Computed values

PBEsol predicts that TiTaVC₃ in I4mm has a lowest optical phonon at the zone centre (negative if imaginary) of 180.4 cm⁻¹.
PBEsol gives MgSnN₂ (magnesium tin nitride) in R3̄m a lowest optical phonon at the zone centre (negative if imaginary) of 189.9 cm⁻¹, a mean electronic relative permittivity of 6.661, a mean lattice thermal conductivity at 300 K of 16.68 W/(m K), a lattice thermal conductivity across the c axis at 300 K of 18.18 W/(m K), a lattice thermal conductivity along the c axis at 300 K of 13.70 W/(m K) and a mean lattice thermal conductivity at 300 K with a single isotope of each element of 17.34 W/(m K).
PET-OMat-S (machine-learned potential) gives rock-salt ZrN in Fm-3m (-0.75% biaxial strain in the (001) plane) a lowest optical phonon at the zone centre (negative if imaginary) of 454.4 cm⁻¹.
r2SCAN predicts that hexagonal sodium phosphide in P6₃/mmc ((0001)-plane biaxial strain: +1%) has a lowest optical phonon at the zone centre (negative if imaginary) of 73.08 cm⁻¹.
r2SCAN gives TiNbRu₂ in Fm3̄m a lowest optical phonon at the zone centre (negative if imaginary) of 183.7 cm⁻¹.
LDA gives Ga2TeSe in R3m a lowest optical phonon at the zone centre (negative if imaginary) of 50.76 cm⁻¹.
MACE-MPA-0 (machine-learned potential) gives Na₆CS in P6̄m2 a lowest optical phonon at the zone centre (negative if imaginary) of 54.32 cm⁻¹.
PET-OMat-S (machine-learned potential) predicts that ZrTaMo₂Si₄ in Pmm2 has a lowest optical phonon at the zone centre (negative if imaginary) of -52.16 cm⁻¹.
PBEsol predicts that AuGa₂ in Fm3̄m has a lowest optical phonon at the zone centre (negative if imaginary) of 142.6 cm⁻¹ and an electrons' mean free path at 300 K of 11.42 nm.
PBEsol gives InAlSb2 in P-4m2 a lowest optical phonon at the zone centre (negative if imaginary) of 47.75 cm⁻¹, a mean lattice thermal conductivity at 300 K of 13.29 W/(m K), a lattice thermal conductivity across the c axis at 300 K of 14.35 W/(m K), a lattice thermal conductivity along the c axis at 300 K of 11.15 W/(m K) and a mean lattice thermal conductivity at 300 K with a single isotope of each element of 13.37 W/(m K).
PBE gives gamma titanium aluminide (under 2 GPa pressure) a lowest optical phonon at the zone centre (negative if imaginary) of 269.3 cm⁻¹.
PBEsol predicts that InSc₂N₃ in P3m1 has a lowest optical phonon at the zone centre (negative if imaginary) of 83.52 cm⁻¹, a mean lattice thermal conductivity at 300 K of 46.63 W/(m K), a lattice thermal conductivity across the c axis at 300 K of 58.16 W/(m K), a lattice thermal conductivity along the c axis at 300 K of 23.59 W/(m K) and a mean lattice thermal conductivity at 300 K with a single isotope of each element of 46.76 W/(m K).
PBEsol gives Ga₂AlSbAs₂ in I4̄m2 a lowest optical phonon at the zone centre (negative if imaginary) of 53.86 cm⁻¹, a mean lattice thermal conductivity at 300 K of 20.18 W/(m K), a lattice thermal conductivity across the c axis at 300 K of 23.69 W/(m K) and a mean lattice thermal conductivity at 300 K with a single isotope of each element of 20.46 W/(m K).
PBEsol predicts that 2H-SiC in P63mc has a lowest optical phonon at the zone centre (negative if imaginary) of 253.6 cm⁻¹, a mean electronic relative permittivity of 7.103, a long-wavelength refractive index (mean over directions) of 2.665 and a birefringence (extraordinary less ordinary index) of 0.070. As measured, SiC (P63mc) has an electronic permittivity of 6.84 (2H, along c) and a refractive index of 2.6686 (2H, at 500 nm). As measured, SiC (moissanite, P63mc) has a size of the birefringence of 0.043 (synthetic).
PET-MAD-S 1.6 (machine-learned potential) gives AuAg2Sb in P-3m1 a lowest optical phonon at the zone centre (negative if imaginary) of 17.49 cm⁻¹.
MACE-MPA-0 (machine-learned potential) gives Ni₂OS in P3m1 a lowest optical phonon at the zone centre (negative if imaginary) of 60.45 cm⁻¹.
PBEsol predicts that rhombohedral germanium telluride ((0001)-plane biaxial strain: -3%) has a lowest optical phonon at the zone centre (negative if imaginary) of 106.8 cm⁻¹.
PBEsol gives TiWAlC in P6̄m2 a lowest optical phonon at the zone centre (negative if imaginary) of 68.28 cm⁻¹, a resistivity from phonons at 300 K (in the basal plane) of 35.23 μΩ cm, a resistivity from phonons at 300 K (along c) of 66.78 μΩ cm, an electron-phonon coupling constant λ of 0.476 and an electrons' mean free path at 300 K of 3.654 nm.
PBEsol predicts that cubic magnesium silicide has a lowest optical phonon at the zone centre (negative if imaginary) of 260.8 cm⁻¹, a mean lattice thermal conductivity at 300 K of 10.40 W/(m K) and a mean lattice thermal conductivity at 300 K with a single isotope of each element of 11.02 W/(m K). Measurements on it find a thermal conductivity of 7.92 W/(m K) (300 K, measured total).
r2SCAN predicts that MgAlSi in P4/nmm has a lowest optical phonon at the zone centre (negative if imaginary) of 141.7 cm⁻¹.
PET-OMat-S (machine-learned potential) predicts that Ru₄AlGaO₈ in F4̄3m has a lowest optical phonon at the zone centre (negative if imaginary) of 150.6 cm⁻¹.
PET-OMat-S (machine-learned potential) predicts that Al₄NPAs₂ in R3m has a lowest optical phonon at the zone centre (negative if imaginary) of 56.24 cm⁻¹.
PBEsol gives TaTiC in P3m1 a lowest optical phonon at the zone centre (negative if imaginary) of 168.9 cm⁻¹.
SevenNet-l3i5 (machine-learned potential) gives CdZnSnO₄ in Pmma a lowest optical phonon at the zone centre (negative if imaginary) of 47.74 cm⁻¹.
MEAM (force field) gives hcp magnesium a lowest optical phonon at the zone centre (negative if imaginary) of 139.1 cm⁻¹.
PBEsol predicts that CaMg₂Sb₂ in P3̄m1 has a lowest optical phonon at the zone centre (negative if imaginary) of 77.49 cm⁻¹, a mean lattice thermal conductivity at 300 K of 5.054 W/(m K), a lattice thermal conductivity across the c axis at 300 K of 5.048 W/(m K), a lattice thermal conductivity along the c axis at 300 K of 5.068 W/(m K) and a mean lattice thermal conductivity at 300 K with a single isotope of each element of 5.109 W/(m K). As measured, it has a thermal conductivity of 4.55 W/(m K) (polycrystal, 295 K, laser flash).
PBEsol gives SrCAs₂ in R3̄m a lowest optical phonon at the zone centre (negative if imaginary) of 72.23 cm⁻¹.
PBEsol gives InGa₂As₂Sb in Imm2 ((001)-plane biaxial strain: +2%, cell clamped out of plane) a lowest optical phonon at the zone centre (negative if imaginary) of 48.01 cm⁻¹.
PBE gives hcp Y in P63/mmc a lowest optical phonon at the zone centre (negative if imaginary) of 87.55 cm⁻¹.
r2SCAN gives TaVN in P3m1 a lowest optical phonon at the zone centre (negative if imaginary) of 151.4 cm⁻¹, a resistivity from phonons at 300 K (in the basal plane) of 19.80 μΩ cm, a resistivity from phonons at 300 K (along c) of 15.70 μΩ cm, an electron-phonon coupling constant λ of 0.459 and an electrons' mean free path at 300 K of 5.611 nm.
PBEsol gives FeAs2 in Pnnm (-3% uniaxial strain along [100]) a lowest optical phonon at the zone centre (negative if imaginary) of 134.5 cm⁻¹, a mean lattice thermal conductivity at 300 K of 40.92 W/(m K) and a mean lattice thermal conductivity at 300 K with a single isotope of each element of 41.13 W/(m K).
PBEsol gives YNiSb in F-43m (at 3 GPa) a lowest optical phonon at the zone centre (negative if imaginary) of 182.9 cm⁻¹, a mean lattice thermal conductivity at 300 K of 11.24 W/(m K) and a mean lattice thermal conductivity at 300 K with a single isotope of each element of 11.58 W/(m K). As measured, YNiSb (F-43m) at ambient pressure has a thermal conductivity of 2.3 W/(m K) (300 K, lattice part).